Simulation summary

HfZr2Ge2 [P4/mbm]
functional: DFT (r2SCAN)
interband ε2 (0.5 eV): 44
interband ε2 (0.75 eV): 39
interband ε2 (1 eV): 28
interband ε2 (1.25 eV): 19
interband ε2 (1.5 eV): 19
interband ε2 (2 eV): 17

Mg2 Sc3 [P4/mmm, No. 123]
functional: DFT (r2SCAN)
states at the Fermi level per eV per atom of its element (Sc 3d): 1.15

zinc monosulfide [P3m1, No. 156], ε_biax = -1.5% in the (10-10) plane
functional: DFT (r2SCAN)
volume: 19 Å³ per atom
experiment: unstrained ZnS (16-layer polytype, P63mc): volume = 19.78 Å³/atom (diffraction)

NdNi4B [P6/mmm]
functional: DFT (r2SCAN)
field gradient Vzz (B): -0.46 ×10²¹ V/m²
field gradient's asymmetry (B): 0.00
quadrupole coupling size (B): 0.450 MHz
highest NQR line (B): 0.225 MHz

anti-bixbyite trimagnesium dinitride
functional: diffusion Monte Carlo on cohesion (with LDA's fixed nodes, against r2SCAN)
correction by diffusion Monte Carlo to the cohesive energy: -0.10 eV per atom

KF·4H2O [P21/c, No. 14]
functional: r2SCAN+rVV10
formation energy: -1.3 eV per atom
experiment: formation enthalpy = -418 kcal/mol for KF(H2O)4 (298 K)

rock-salt scandium(III) nitride
functional: r2SCANh
volume: 11 Å³ per atom
experiment: volume = 11.39 Å³/atom (diffraction)

Cd3 S4 Zn1 [P-43m, No. 215], H_i, in the growth limit that most favours this defect
functional: r2SCAN with HSE06 band edges
formation energy with Fermi level at valence band top (charge +1): 0.11 eV
formation energy with Fermi level at valence band top (charge -1): 4.26 eV

As1 Cd1 P1 Sn1 [I212121, No. 24], In_Cd, in the growth limit that most favours this defect
functional: r2SCAN+rVV10 with HSE06 band edges
formation energy with Fermi level in mid gap: -0.10 eV

AgCo4 [I4/m], -3% biaxial strain in the (001) plane
functional: DFT (PBEsol)
energy relative to the unstrained cell: 15.31 meV/atom
mean in-plane stress, positive in tension: -7.537 GPa

I-42d AgInS2(110) on Pm-3m Ca3PN(110)
functional: r2SCAN+rVV10
work of separation: 1.20 J/m²
shortest distance across: 2.10 Å

ferroelectric orthorhombic zirconium(IV) oxide, S_O, Wyckoff position 4a (0.13, 0.43, 0.36)
functional: hybrid DFT (HSE06)
transition level above valence band (+4/+2): 1.53 eV
transition level below conduction band (+4/+2): 3.98 eV
transition level above valence band (+2/0): 2.01 eV
transition level below conduction band (+2/0): 3.49 eV
transition level above valence band (0/-1): 5.20 eV
transition level below conduction band (0/-1): 0.30 eV

Cd2 Mg1 Se3 [Imm2, No. 44], p-type conduction
functional: HSE06 + SOC
Seebeck coefficient at 300 K (doping 1e+18 per cm³): 519 μV/K
Seebeck coefficient at 300 K (doping 1e+19 per cm³): 326 μV/K
Seebeck coefficient at 300 K (doping 1e+20 per cm³): 157 μV/K
Seebeck coefficient at 300 K (doping 1e+21 per cm³): 55 μV/K

B1 C1 Th1 [P4122, No. 91]
functional: DFT (r2SCAN)
shear modulus: 77 GPa
Young's modulus: 193 GPa

MgY2Au [P4/mmm]
functional: MACE-MPA-0 (machine-learned potential)
bulk modulus: 53 GPa

La2 S5 Zr1 [Pnma, No. 62]
functional: r2SCAN + SOC
valence spin splitting: 0.00 meV
valence spin splitting coefficient α: 0.00 eV Å
conduction spin splitting: 0.00 meV
conduction spin splitting coefficient α: 0.00 eV Å

magnesium dioxide [Pa-3, No. 205], (110) facet, 6.8 Å slab
functional: r2SCAN+D3(BJ)-ATM
surface ionization energy: 5.5 eV

NbMo4Si [Amm2], +2% uniaxial strain along [001], other dimensions held
functional: DFT (r2SCAN)
remark: without LO-TO splitting
highest zone-center phonon frequency: 304 cm⁻¹

In1 O1 Y4 Zn1 [Cmcm, No. 63]
functional: DFT (r2SCAN)
mean Bader charge (Y): 1.51 e
mean Bader charge (Zn): -2.16 e
mean Bader charge (In): -2.32 e
mean Bader charge (O): -1.55 e

Al1 Hf3 O1 [Cmcm, No. 63]
functional: DFT (r2SCAN)
elastic constant (C11): 249 GPa
elastic constant (C12): 133 GPa
elastic constant (C13): 110 GPa
elastic constant (C22): 219 GPa
elastic constant (C23): 108 GPa
elastic constant (C33): 266 GPa

scandium monotelluride [P-6m2, No. 187]
functional: r2SCAN+rVV10
sizes of spin moments (with spin-orbit coupling, Sc): 0.46 μB
net spin moment (with spin-orbit coupling): 0.85 μB per formula unit

As2 Ba1 Sr1 Zn1 [Cmc21, No. 36], p-type conduction
functional: HSE06 + SOC
highest power factor over relaxation time (300 K): 5.8 ×10¹⁰ W/(m K² s)
highest power factor over relaxation time (600 K): 16 ×10¹⁰ W/(m K² s)
highest power factor over relaxation time (900 K): 29 ×10¹⁰ W/(m K² s)

Ga2 In1 Pd3 Rh3 Zn3 [Cmm2, No. 35]
functional: DFT (PBEsol)
lowest optical phonon at the zone centre (negative if imaginary): 58.55 cm⁻¹

C6H6ClCuNO3 [P-1, No. 2]
functional: r2SCAN+rVV10
mean Bader basin volume (N): 12.2 Å³
mean Bader basin volume (H): 4.6 Å³
mean Bader basin volume (Cu): 10.2 Å³
mean Bader basin volume (C): 9.5 Å³
mean Bader basin volume (O): 15.7 Å³
mean Bader basin volume (Cl): 26.6 Å³

Ca1 La2 Te3 [P-3m1, No. 164], (10-10) facet, 7.8 Å slab
functional: DFT (r2SCAN)
work function: 3.1 eV

La2 Mg1 Sc1 [P4/mmm, No. 123]
functional: DFT (r2SCAN)
interband ε2 (0.5 eV): 65
interband ε2 (0.75 eV): 45
interband ε2 (1 eV): 36
interband ε2 (1.25 eV): 26
interband ε2 (1.5 eV): 28
interband ε2 (2 eV): 18

Ba1 Mg1 Si1 [Pnma, No. 62]
functional: HSE06 + SOC
undoped conductivity over relaxation time (c, 300 K): 0.0028 ×10¹⁸ per Ω m s
undoped conductivity over relaxation time (c, 600 K): 0.25 ×10¹⁸ per Ω m s
undoped conductivity over relaxation time (c, 900 K): 1.4 ×10¹⁸ per Ω m s

Pd2Au3In3 [P-62m], (0001) surface
functional: RPBE
surface energy: 0.6 J/m²

Li1 Rh2 Si2 [P4/mbm, No. 127]
functional: DFT (r2SCAN)
resistivity at 300 K: 25 μΩ cm

Cu3 O6 Sc1 Y2 [C2/m, No. 12]
functional: DFT-LDA
remark: doubtful: it includes the strain energy of another functional's geometry
formation energy: -2.7 eV per atom

Co2 In3 Zr3 [P-62m, No. 189], (21-30) facet
functional: DFT (r2SCAN)
surface energy: 1.6 J/m²

Ga2 La4 O9 [P21/c, No. 14], (010) facet, terminated by 2 Ga, with 2 O, a half-occupied layer of O, 2 O and 2 La beneath
functional: DFT (r2SCAN)
surface energy: 1.3 J/m²